Computed values

| Formula | Symmetry | Case | experimental value | Functional | Remark | Calculated Eg [eV] |
|---|---|---|---|---|---|---|
| Bi₂GaNaRb₂ | Ibam | - | - | HSE06 | - | 0.71 |
| Ni₅Ge₂Si₃ | P2/m | - | - | PBEsol | - | 0.00 |
| Sn₂ZrCl₈ | C2/m | - | - | HSE06 | - | 3.26 |
| NbTa₂C₂Si | I4mm | using the Ta₂VC₂Si cell parameters | - | HSE06 | - | 0.00 |
| CaSnO3 | R-3 | - | band gap = 4.4 eV (powder, optical absorption) | HSE06 | - | 4.79 |
| AlSeCl | Pmmn | under 2 GPa | - | r2SCAN+D3(BJ) | doubtful: two programs disagree under rev-vdW-DF2 | 1.55 |
| Rb3W2Cl9 | P63/mmc | - | - | HSE06 | - | 3.10 |
| C₂₄H₃₄O₂S₂ | P1̄ | - | - | r2SCAN+rVV10 | - | 3.05 |
| IrMnTiGe | F4̄3m | - | - | HSE06 | - | 1.25 |
| RbLuCu2P2 | P-3m1 | - | - | HSE06 | - | 0.00 |
| lead thiosilicate (Pb₂SiS₄) | P2₁/m | - | - | HSE06 | - | 2.59 |
| Ga₃TiZr₅ | P6₃/mcm | - | - | r2SCAN | - | 0.00 |
| Rb2PuZrTe4 | P2/m | - | - | HSE06 | - | 0.00 |
| Y3AlO6 | Cmc21 | - | - | HSE06 | - | 6.08 |
| In₃O₂F₅ | Pnma | - | - | HSE06 | - | 3.10 |
| SmCaNaBr₆ | P3̄1c | - | - | r2SCAN+rVV10 | 4f levels left out | 4.39 |
| RbKRhF6 | P3m1 | - | - | HSE06 | - | 2.29 |
| PuNp₂K₃S₆ | C2/m | - | - | r2SCAN+rVV10 | - | 0.65 |
| Mn₃TcPo₄ | Pban | - | - | r2SCAN+rVV10 | - | 0.43 |
| calcium pyrotantalate (Ca₂Ta₂O₇) | Cmcm | under 20 GPa | - | HSE06 | - | 4.48 |
| BaH₂S₄ | P2₁ | - | - | an optimally tuned hybrid with spin-orbit coupling | - | 3.14 |
| V₅MgO₁₂ | C2 | - | - | HSE06 | - | 0.72 |
| Ag₂NaTlSe₂ | P3̄m1 | using the KNaAg₂Se₂ cell parameters | - | HSE06 | - | 0.70 |
| MgCd3HgSe5 | R3m | - | - | r2SCAN0 | - | 1.95 |